Experimentally, LiRhGa2 (Fm-3m) has a Sommerfeld coefficient of 4.72 mJ/(mol K²). We ran PBEsol with the coupling to phonons on LiRhGa2 (#225) and found that its electronic specific heat coefficient γ is 6.08 mJ/(mol K²). When Be6B2O9 (#1) is calculated with a learned potential, harmonic, at constant volume, on a structure that the potential relaxed and DFT didn't, the harmonic heat capacity at 298 K by a learned potential is 199 J/(mol K). When LuNiCd7 (Cmcm) is calculated with a learned potential, quasi-harmonic to first order, at constant pressure, on a structure that the potential relaxed and DFT didn't, the heat capacity at constant pressure at 300 K by a learned potential is 229.5 J/(mol K). Experiment gives ZrC (Fm-3m) a linear thermal expansion coefficient of 6.6 10⁻⁶/K (polycrystal, 298 to 1273 K), a heat capacity of 37.899 J/(mol K) (single crystal, 298.15 K) and a standard entropy of 7.96 cal/(mol K) (single crystal, 298.15 K). We ran DFT-PBEsol on rock salt zirconium(IV) carbide (ZrC) (#225) and found that its average linear CTE at 300 K is 5.462 ppm/K, its Grüneisen γ(300 K) is 1.585, its constant-pressure heat capacity at 300 K is 37.88 J/(mol K) and its S_298.15 is 32.68 J/(mol K). We ran PBEsol, quasi-harmonic to first order, at constant pressure, with the electrons' part, if any on filled skutterudite UPt4Ge12 and found that its PBEsol specific heat at constant pressure at 300 K is 420 J/(mol K). We ran DFT-PBEsol on Ba3SrS4 (#221) and found that its average linear CTE at 300 K is 13.54 ppm/K, its Grüneisen γ(300 K) is 1.502, its constant-pressure heat capacity at 300 K is 195.20 J/(mol K) and its S_298.15 is 308.72 J/(mol K). We ran DFT-PBEsol on AlBNAs (#160) and found that its wavenumber of the lowest-lying optical phonon at the Brillouin zone centre (negative if imaginary) is 151.8 cm^-1, its average linear CTE at 300 K is 3.959 ppm/K, its α_⊥c(300 K) is 4.354 ppm/K, its linear thermal expansion coefficient parallel to the c axis at 300 K is 3.171 ppm/K, its Grüneisen γ(300 K) is 0.805 and its constant-pressure heat capacity at 300 K is 67.48 J/(mol K). When BaAlGeH (#156) is calculated with DFT-PBEsol, the S_298.15 is 108.32 J/(mol K).